DFT results

wolframite-type gallium tantalate in P2/c, No. 13, under biaxial strain of +1% in the (010) plane | HSE06 | lattice parameter along the a axis 4.642 Å | lattice parameter b 5.522 Å | unit-cell edge length c 5.013 Å | mass per unit volume 8.132 g/cc | average nearest-neighbour interatomic distance 1.935 Å | minimum first-shell distance around O 1.902 Å; vs measured: GaTaO4 (P2/c): a = 4.593, b = 5.569, c = 4.965 Å (298 K, synchrotron powder XRD, on the paper's own axes)
Sr2CrOsO6 in R-3, at 300 K | r2SCAN+U | median phonon mean free path for heat conduction 5.2 nm | median speed of heat-carrying phonons 2.7 km s⁻¹ | κ-weighted median phonon relaxation time 2.5 ps